Simulation summary

r2SCAN gives tetragonal Pd5AlSb (P4/mmm) a mean interband ε2 from 800 to 2500 nm of 51.

r2SCAN predicts that monoclinic Ti2Pd3Cu2 (C2/m) has a mean Bader basin volume (Ti) of 9.9 Å³, a mean Bader basin volume (Pd) of 17.0 Å³ and a mean Bader basin volume (Cu) of 14.0 Å³.

r²SCAN+D3(BJ) predicts that orthorhombic MgSiAs2 (Pna21) has a calculated band gap of 1.78 eV. When MgSiAs2 (I-42d) is measured, the optical gap is 1.83 eV (at an unstated temperature).

r2SCAN gives orthorhombic RbNa2BO3 (Pmmn) a bulk over shear modulus of 2.44, a longitudinal sound speed of 5.04 km/s, a transverse sound speed of 2.59 km/s, a mean sound speed of 2.90 km/s, a Debye temperature of 362 K and a minimum lattice thermal conductivity of 1.0 W/(m K).

r2SCAN predicts that monoclinic Pd3GaSb (P21/m) has an electrons per atom (filled shells, Pd 4d) of 9.3, a band centre from the Fermi level (filled shells, Pd 4d) of -3.18 eV, an electrons per atom (filled shells, Ga 4s) of 1.2, a band centre from the Fermi level (filled shells, Ga 4s) of -6.39 eV, an electrons per atom (filled shells, Ga 4p) of 1.9 and a band centre from the Fermi level (filled shells, Ga 4p) of -3.59 eV.

B1WC predicts that HgIn2Se4 (P-42m) has a calculated band gap of 1.49 eV. Experiment gives HgIn2Se4 (I-4) a band gap of 1.58 eV (experimental column of Table 2).

r²SCAN+rVV10 gives tetragonal NpI4Cl (I4/m) a formation energy of -1.03 eV/atom.

r2SCAN predicts that tetragonal MgRh2Zn (P4/mmm) has an interband ε2 (0.5 eV) of 67, an interband ε2 (0.75 eV) of 29, an interband ε2 (1 eV) of 15, an interband ε2 (1.25 eV) of 10, an interband ε2 (1.5 eV) of 9.4 and an interband ε2 (2 eV) of 9.3.

PBEsol+U predicts that monoclinic Ba5V5O14 (C2/m) has a strongest infrared line of 850 cm-1, a strongest infrared line's intensity of 4839 km/mol, a total infrared intensity of 21958 km/mol and a highest polar longitudinal frequency of 906 cm-1.

HSE06 gives orthorhombic MgZr3Pt2CuAl2 (Amm2) a formation energy of -0.83 eV/atom.

HSE06 + spin-orbit coupling gives orthorhombic Ca2InN (Cmcm) a undoped Seebeck coefficient (a, 300 K) of 15 μV/K, a undoped Seebeck coefficient (a, 600 K) of 17 μV/K and a undoped Seebeck coefficient (a, 900 K) of 14 μV/K.

r2SCAN gives Sr2NbN3 (C2/c) an energy above hull of 0.0 meV/atom, a cohesive energy of 5.36 eV/atom and a density of 4.85 g/cm³.

r2SCAN gives orthorhombic Er5Si4 (Pnma) an interband ε2 (0.5 eV) of 49, an interband ε2 (0.75 eV) of 23, an interband ε2 (1 eV) of 12, an interband ε2 (1.25 eV) of 12, an interband ε2 (1.5 eV) of 16 and an interband ε2 (2 eV) of 19.

optPBE-vdW gives a tin substitutional on vanadium (Sn(V)) in cubic CsVCl6 (F-43m) (substitution level 1/4) a substitution energy of 1.96 eV.

HSE06 + spin-orbit coupling gives conduction-band electrons in rhombohedral YAg3Se3 (R-3) a highest power factor over relaxation time (300 K) of 1.7 ×10¹⁰ W/(m K² s), a highest power factor over relaxation time (600 K) of 4.7 ×10¹⁰ W/(m K² s) and a highest power factor over relaxation time (900 K) of 8.3 ×10¹⁰ W/(m K² s).

r²SCAN+rVV10 predicts that tetragonal PrNi2Bi2 (P4/nmm) (remark: with spin-orbit coupling) has an energy above competing phases of 146 meV/atom.

r2SCAN predicts that tetragonal La6SnGe (P4/mmm) has a magnetic moment of 0.06 μB/atom.

a fit to the RPA's screening (on r²SCAN's bands) gives monoclinic Pb3TiO5 (P21/m) an inverse range of the screening of 1.29 Å⁻¹.

r²SCAN + spin-orbit coupling predicts that hole carriers in triclinic BaH2SiP4O14 (P-1) (remark: The holes are so heavy that they may hop rather than move in bands, which the calculation assumes) has a Seebeck coefficient at 900 K (doping 1e+18 per cm³) of 835 μV/K, a Seebeck coefficient at 900 K (doping 1e+19 per cm³) of 636 μV/K, a Seebeck coefficient at 900 K (doping 1e+20 per cm³) of 438 μV/K and a Seebeck coefficient at 900 K (doping 1e+21 per cm³) of 239 μV/K.

r²SCAN+U predicts that triclinic Ca5Co3Si4O16 (P-1) has an other spins edge below the valence band top of 0.07 eV and an other spins edge above the conduction band bottom of 0.44 eV.

r²SCAN+rVV10 gives rhombohedral C18H48Ge4Si (R3) a bulk modulus of 10 GPa.

HSE06 predicts that triclinic KNa2P3O6N3H3·2H2O (P-1) has a calculated band gap of 6.67 eV.

r2SCAN predicts that rhombohedral Ca2YPaO6 (R3) has a formation energy of -3.65 eV/atom.

HSE06+D3 predicts that monoclinic C5H5ClIN (P21/m) (-1.5% uniaxial deformation along [001]) has a volume of 14.4 Å³/atom. As measured, unstrained C5H5ClIN (P21/m) has a volume of 14.63 Å³/atom (295 K, diffraction).